Calculated properties

the lanthanum germanide La3Ge (Pnma) was studied in r2SCAN, where its volume equals 33.5 Å³/atom. Sr2HfTiO6 (P4/mmm) (at 2.5 GPa) was studied in HSE06, where its volume equals 12.7 Å³/atom. Zr8AgAuIn2 (C2/m) was studied in PET-MAD-S 1.6 (machine-learned potential), where its volume equals 21.6 Å³/atom. Within PET-MAD-S 1.6+D3(BJ) (machine-learned potential), the rubidium sodium bromide Rb2Na3Br5 (C2/m) is found to have a volume of 31.6 Å³/atom. Sr10Al4Si6O (Immm) was studied in r2SCAN, where its volume equals 28.3 Å³/atom. Within r2SCAN+rVV10, a disordered solid solution of Ba0.762Ca2.238SnO (Pm-3m) is found to have a volume of 24.8 Å³/atom. Within r2SCAN+rVV10, the tungsten tin selenide WSn3Se8 (P3m1) is found to have a volume of 25.1 Å³/atom. HfSi2O6 (C2/c) was studied in r2SCAN, where its volume equals 12.7 Å³/atom. Within r2SCAN+rVV10, the thallium strontium scandium bromide TlSr2ScBr8 (P2/m) is found to have a volume of 35.1 Å³/atom. Zr5BSb3 (P63/mcm) was studied in r2SCAN, where its volume equals 20.1 Å³/atom. Within PBEsol, the Mn-Ru-Bi compound MnRuBi4 (P2/m) is found to have a volume of 23.8 Å³/atom. When unstrained CdP2 (Pna21) is measured, the volume is 23.07 Å³/atom (diffraction). α-CdP2 (ε_biax = -1% in the (100) plane) was studied in r2SCAN, where its volume equals 23.1 Å³/atom. Within r2SCAN, the calcium molybdenum oxide CaMo3O6 (Cm) is found to have a volume of 12.8 Å³/atom. In experiments on CuSbS2 (Pnma), the volume is 20.70 Å³/atom (diffraction). Within PET-OMat-S (machine-learned potential), chalcostibite CuSbS2 (Pnma) is found to have a volume of 21.2 Å³/atom. Within r2SCAN, the Sr-Mn-Cu compound Sr2Mn2Cu15 (R-3m) is found to have a volume of 14.4 Å³/atom. the Ba-Ir-Pt-In compound Ba2IrPtIn4 (Amm2) (-1% [010] uniaxial strain) was studied in PBEsol, where its volume equals 25.4 Å³/atom. the Hf-Ru-Pd compound Hf2RuPd (Fm-3m) was studied in r2SCAN, where its volume equals 17.5 Å³/atom. Experimentally, BaIr2P2 (I4/mmm) has a volume of 19.58 Å³/atom (diffraction). Within r2SCAN, the barium iridium phosphide BaIr2P2 (I4/mmm) is found to have a volume of 20.0 Å³/atom. Within r2SCAN0, the sodium tantalum oxide NaTaO2 (P63/mmc) is found to have a volume of 10.7 Å³/atom. Within HSE06+D3, AlGa3Te3Se (Cm) (ε_biax = +1% in the (001) plane) is found to have a volume of 29.9 Å³/atom. Within LDA, GaAlPAs (Pmm2) (at 3 GPa) is found to have a volume of 20.6 Å³/atom. Y3AsOS2 (C2/m) was studied in r2SCAN, where its volume equals 21.6 Å³/atom. the yttrium silver germanide Y2AgGe3 (P-6m2) was studied in r2SCAN, where its volume equals 21.4 Å³/atom. Within r2SCAN, the La-Y-In compound La2Y2In (R-3m) is found to have a volume of 33.4 Å³/atom.